Calculated properties

| Formula | Symmetry | System | Theory | Remark | ω_max(Γ) [cm^-1] | measured |
|---|---|---|---|---|---|---|
| TiPtSi | F-43m, No. 216 | - | PET-OMAD-S (machine-learned potential) | without LO-TO splitting | 301 | - |
| Li2BaW2O8 | P-3, No. 147 | - | r²SCAN | without LO-TO splitting | 995 | - |
| HfTiN2 | R3m | - | PET-OMat-S (machine-learned potential) | without LO-TO splitting | 522 | - |
| TiRuGe | P4/nmm, No. 129 | - | r²SCAN | without LO-TO splitting | 279 | - |
| sodium hexafluoroarsenate | R3, No. 146 | - | r²SCAN | without LO-TO splitting | 696 | - |
| TaTiSi | P3m1 | - | r²SCAN | without LO-TO splitting | 380 | - |
| RbO3Cl | R3m, No. 160 | - | PBEsol | without LO-TO splitting | 898 | - |
| Ga3AlP4 | P-4m2, No. 115 | - | PET-OMAD-S (machine-learned potential) | without LO-TO splitting | 445 | - |
| copper(I) azide | Cmcm, No. 63 | - | r²SCAN | without LO-TO splitting | 2198 | - |
| sulvanite-type copper niobium selenide | - | - | PBEsol | without LO-TO splitting | 315 | - |
| β-LiAg | Pm-3m, No. 221 | (110) plane strained biaxially by +2%, remaining dimensions unchanged | PBEsol | without LO-TO splitting | 331 | - |
| thenardite (sodium sulfate) | - | - | r²SCAN | without LO-TO splitting | 1149 | highest zone-centre phonon 1154 cm⁻¹ (thenardite, Raman spectroscopy) |
| MgZnO2 | R3m | +1.5% biaxial strain in the (0001) plane | LDA | without LO-TO splitting | 556 | - |
| Hf2GeO6 | P-3m1 | - | MACE-MPA-0 (machine-learned potential) | without LO-TO splitting | 594 | - |
| TiGe3 | I4/mmm, No. 139 | - | PET-OMat-S (machine-learned potential) | without LO-TO splitting | 208 | - |
| Nb3Ir | Pm-3n | - | PET-OMAD-S (machine-learned potential) | without LO-TO splitting | 274 | - |
| Ga2AlAs2Sb | I-4m2, No. 119 | - | PET-OMAD-S (machine-learned potential) | without LO-TO splitting | 350 | - |
| RbNaTa2O6 | Amm2 | - | r²SCAN | without LO-TO splitting | 866 | - |
| wurtzite magnesium sulfide | - | - | PBEsol | without LO-TO splitting | 339 | MgS (Fm-3m): highest zone-centre phonon 240 cm⁻¹ (infrared spectroscopy) |
| TiNiGe half-Heusler | - | - | LDA | without LO-TO splitting | 297 | - |
| Al2PSb | P3m1 | -3% biaxial strain in the (0001) plane | PBEsol | without LO-TO splitting | 424 | - |
| AgCuGa | P3m1 | - | r²SCAN | without LO-TO splitting | 203 | - |
| TiRuCN | P3m1, No. 156 | - | r²SCAN | without LO-TO splitting | 746 | - |
| B2 RhGa | Pm-3m | - | PET-OMAD-S (machine-learned potential) | without LO-TO splitting | 190 | - |